Simulation summary

1. AgZnPdF6 (C2/c, No. 15): r²SCAN (remark: without LO-TO splitting) highest phonon wavenumber at q = 0 (without LO–TO splitting) 519 cm-1
2. HfZrS3Te (Cm, No. 8): rVV10 (remark: without LO-TO splitting) highest phonon wavenumber at q = 0 (without LO–TO splitting) 297 cm-1
3. ScCu4In (F-43m, No. 216), +2.4% uniaxial strain along [001]: HSE03 (remark: without LO-TO splitting) highest phonon wavenumber at q = 0 (without LO–TO splitting) 285 cm-1
4. HfSSe (P3m1, No. 156): rev-vdW-DF2 (remark: without LO-TO splitting) highest phonon wavenumber at q = 0 (without LO–TO splitting) 321 cm-1
5. La2NiCu (Amm2): MACE-MPA-0 (machine-learned potential) (remark: without LO-TO splitting) highest phonon wavenumber at q = 0 (without LO–TO splitting) 136 cm-1
6. chalcostibite copper antimony disulfide, -1% biaxial strain in the (001) plane: r²SCAN (remark: without LO-TO splitting) highest phonon wavenumber at q = 0 (without LO–TO splitting) 346 cm-1; vs experiment: CuSbS2 (orthorhombic chalcostibite, Pnma): highest zone-centre phonon = 332 cm⁻¹ (film, Raman spectroscopy)
7. LaAlGeO5 (C2/c): r²SCAN (remark: has imaginary modes; without LO-TO splitting) highest phonon wavenumber at q = 0 (without LO–TO splitting) 820 cm-1
8. Ag2ZnPbS4 (I-42m, No. 121), at 3 GPa: GGA-PBEsol (remark: without LO-TO splitting) highest phonon wavenumber at q = 0 (without LO–TO splitting) 317 cm-1